DFT results

r2SCAN+U+rVV10 gives NaBiMnCl<sub>6</sub> (P-31c, No. 163) a volume per atom of 26.0 A^3/atom.

DFT (r2SCAN) gives Zn<sub>3</sub>HgS<sub>4</sub> (P-43m, No. 215) a volume per atom of 21.0 A^3/atom.

DFT (r2SCAN) gives PbHfF6 (Cmme) a volume per atom of 14.0 A^3/atom.

r2SCAN+D3(BJ)-ATM predicts that ScZrGa (P4/nmm, No. 129) has a volume per atom of 20.3 A^3/atom.

DFT (r2SCAN) gives La2CoPd (Amm2) a volume per atom of 24.3 A^3/atom.

DFT (PBEsol) predicts that PtNi<sub>3</sub> (R-3m, No. 166) has a volume per atom of 11.9 A^3/atom.

DFT (r2SCAN) predicts that Ir<sub>2</sub>InP (Pmmn, No. 59) has a volume per atom of 16.6 A^3/atom.

DFT (PBEsol) gives Zr<sub>2</sub>MoGe<sub>6</sub> (C222, No. 21) a volume per atom of 16.6 A^3/atom.

DFT (PBEsol) gives RhAgCu<sub>2</sub> (Fm-3m, No. 225) a volume per atom of 13.2 A^3/atom.

DFT (r2SCAN) gives Y<sub>6</sub>OsO<sub>12</sub> (R-3, No. 148) a volume per atom of 13.5 A^3/atom.

DFT (r2SCAN) predicts that La2RhAgGa (P21/m) has a volume per atom of 24.6 A^3/atom.

As measured, Nb2O5 (C2/c) has a volume of 11.91 Å³/atom (diffraction). r2SCAN+rVV10 predicts that N-Nb2O5 (C2/m) has a volume per atom of 14.0 A^3/atom.

SCAN predicts that Li2SrAsP (I4mm) has a volume per atom of 19.5 A^3/atom.

MACE-MPA-0 (machine-learned potential) predicts that Co<sub>4</sub>NiPt<sub>4</sub>Cu (Cm, No. 8) has a volume per atom of 13.2 A^3/atom.

LAK predicts that KLiS (P4/nmm) has a volume per atom of 21.5 A^3/atom.

In the lab, Ba2NiWO6 (Fm-3m) shows a volume of 13.12 Å³/atom (diffraction). LDA+U predicts that Ba<sub>2</sub>NiWO<sub>6</sub> (Fm-3m, No. 225) has a volume per atom of 12.6 A^3/atom.

PET-OMat-S (machine-learned potential) predicts that Mo<sub>2</sub>SnB (R3m, No. 160) has a volume per atom of 15.2 A^3/atom.

DFT (r2SCAN) predicts that MnZn<sub>2</sub> (P-62m, No. 189) has a volume per atom of 14.1 A^3/atom.

DFT (r2SCAN) gives PdNiIn<sub>2</sub> (Fm-3m, No. 225) a volume per atom of 16.4 A^3/atom.

As measured, Bi2GeTe4 (R-3m) has a volume of 29.61 Å³/atom (diffraction). r2SCAN+D4 predicts that Bi<sub>2</sub>GeTe<sub>4</sub> (R-3m, No. 166) has a volume per atom of 32.8 A^3/atom.

DFT (r2SCAN) gives ScMgZn<sub>4</sub> (P6/mmm, No. 191) a volume per atom of 16.8 A^3/atom.

Experimentally, NiAl (Pm-3m) has a volume of 11.96 Å³/atom (diffraction). DFT (r2SCAN) gives NiAl (Pmmn, No. 59) a volume per atom of 11.9 A^3/atom.

Measurements on Zn2Ge3O8 (P4332) find a volume of 10.65 Å³/atom (diffraction). DFT (r2SCAN) gives Zn<sub>2</sub>Ge<sub>3</sub>O<sub>8</sub> (P4<sub>3</sub>32, No. 212) a volume per atom of 10.7 A^3/atom.

DFT (r2SCAN) gives MnSi<sub>2</sub>CN<sub>2</sub> (P6<sub>3</sub>mc, No. 186) a volume per atom of 10.6 A^3/atom.

MACE-MPA-0 (machine-learned potential) gives FeCr2SnO6 (R3) a volume per atom of 11.2 A^3/atom.

DFT (r2SCAN) gives BaPd2SbP (I4/mmm) a volume per atom of 22.2 A^3/atom.

In the lab, YCo3Ga2 (P6/mmm) shows a volume of 15.18 Å³/atom (diffraction). DFT (r2SCAN) predicts that YCo<sub>3</sub>Ga<sub>2</sub> (P-62m, No. 189) has a volume per atom of 15.0 A^3/atom.

rigid-ion Morse (force field) gives MgSc2SnO6 (R3) a volume per atom of 11.6 A^3/atom.

In the lab, LiO2 (Fm-3m) shows a volume of 8.59 Å³/atom (diffraction). MACE-MPA-0 (machine-learned potential) predicts that LiO<sub>2</sub> (Fm-3m, No. 225) has a volume per atom of 10.1 A^3/atom.

DFT (r2SCAN) predicts that ZnBeSi<sub>2</sub>N<sub>4</sub> (Pc, No. 7) has a volume per atom of 9.3 A^3/atom.

HSE06+D3(BJ) gives ZrMo<sub>2</sub>Se<sub>8</sub> (P-3m1, No. 164) a volume per atom of 26.5 A^3/atom.

DFT (r2SCAN) gives Mo<sub>4</sub>FeB<sub>3</sub> (I4/mcm, No. 140) a volume per atom of 11.1 A^3/atom.